monoclinic MgNi4Sb (space group C2/m, monoclinic) was studied in DFT (r2SCAN), where its formation energy equals -0.1 eV per atom.
In experiments on NbO2 (I41/a), the formation enthalpy is -796 kJ/mol (298 K, thermochemical tables). Within hybrid DFT (HSE06), body-centered tetragonal NbO2 (space group I4_1/a, tetragonal) is found to have a formation energy of -2.6 eV per atom.
monoclinic GdDyO4H2 (space group Pm, monoclinic) was studied in DFT (r2SCAN), where its formation energy equals -2.8 eV per atom.
tetragonal SnCoF7 (space group P4_2/mmc, tetragonal) was studied in r2SCAN+U+rVV10, where its formation energy equals -2.3 eV per atom.
matlockite-type SrClF (space group P4/nmm, tetragonal) was studied in revPBE, where its formation energy equals -3.1 eV per atom.
Experimentally, FeSi2 (β-lebeauite, Cmce) has a formation enthalpy of -19.4 kcal/mol (298 K). FeSi2 (space group Fm-3m) was studied in DFT (r2SCAN), where its formation energy equals -0.1 eV per atom.
Within DFT (r2SCAN), hexagonal Mn8LiN12 (space group P-6m2, hexagonal) is found to have a formation energy of -0.1 eV per atom.
monoclinic VP4 (space group C2/m, monoclinic) was studied in DFT (PBEsol), where its formation energy equals -0.4 eV per atom.
tetragonal ZnMgSr (space group P4/nmm, tetragonal) was studied in DFT (r2SCAN), where its formation energy equals -0.2 eV per atom.
Within DFT (r2SCAN), Ag6SnBi (space group Pmm2) is found to have a formation energy of 0.1 eV per atom.
Within DFT (r2SCAN), monoclinic ZnRbHTe (space group P2_1/m, monoclinic) is found to have a formation energy of -0.6 eV per atom.
La2Au2SnGe (space group P3m1) was studied in DFT (r2SCAN), where its formation energy equals -0.9 eV per atom.
Within DFT (r2SCAN), triclinic Al8Fe4La (space group P1, triclinic) is found to have a formation energy of -0.3 eV per atom.
monoclinic ScAuCaTe3 (space group P2_1/m, monoclinic) was studied in r2SCAN+rVV10, where its formation energy equals -1.2 eV per atom.
SrPd2F11 (space group I4/mcm) was studied in DFT (r2SCAN), where its formation energy equals -1.9 eV per atom.
tetragonal Cr5Ge3 (space group I4/mcm, tetragonal) was studied in revPBE, where its formation energy equals 0.0 eV per atom.
Within r2SCAN+U, monoclinic ReMoNa2O6 (space group P2_1/c, monoclinic) is found to have a formation energy of -2.0 eV per atom.
rhombohedral Pt9SrBa2 (space group R-3m, rhombohedral) was studied in DFT (r2SCAN), where its formation energy equals -0.7 eV per atom.
Within DFT (PBEsol), cubic Ca4Te3O (space group Pm-3m, cubic) is found to have a formation energy of -1.6 eV per atom.
orthorhombic LiNa3At4 (space group Cmmm, orthorhombic) was studied in r2SCAN+rVV10, where its formation energy equals -1.2 eV per atom.
Within DFT (r2SCAN), orthorhombic AuNaGe (space group Imm2, orthorhombic) is found to have a formation energy of -0.3 eV per atom.
Within hybrid DFT (HSE06), hexagonal Zn5Cd (space group P-62m, hexagonal) (remark: doubtful: it includes the strain energy of another functional's geometry) is found to have a formation energy of 0.1 eV per atom.
orthorhombic CuLuS2 (space group Pnma, orthorhombic) was studied in DFT (r2SCAN), where its formation energy equals -1.6 eV per atom.
Within DFT (LDA), tetragonal BSi2P (space group I-42d, tetragonal) (remark: doubtful: it includes the strain energy of another functional's geometry) is found to have a formation energy of -0.2 eV per atom.
LaScO2 (space group R-3m) was studied in MS-B86bl, where its formation energy equals -2.8 eV per atom.
tetragonal SnGa2MgN4 (space group I-42m, tetragonal) was studied in DFT (r2SCAN), where its formation energy equals -0.5 eV per atom.
tetragonal Al4Ni3Co (space group P4/mmm, tetragonal) was studied in PET-OMat-S (machine-learned potential), where its formation energy equals -0.6 eV per atom.
monoclinic NpK3Cl6 (space group P2_1/c, monoclinic) was studied in r2SCAN+U, where its formation energy equals -2.3 eV per atom.
Within r2SCAN+rVV10, MgCu2-type Os2Pr is found to have a formation energy of 0.0 eV per atom.
In the lab, Cu2Sb (P4/nmm) shows a formation enthalpy of -12.6 kJ/mol (298 K). Within DFT (r2SCAN), Cu2Sb (space group P4/nmm) is found to have a formation energy of 0.0 eV per atom.
Within DFT (r2SCAN), monoclinic BePO2N (space group Cc, monoclinic) is found to have a formation energy of -2.0 eV per atom.
orthorhombic ZrGeTe4 (space group Cmc2_1, orthorhombic) was studied in LAK, where its formation energy equals -0.5 eV per atom.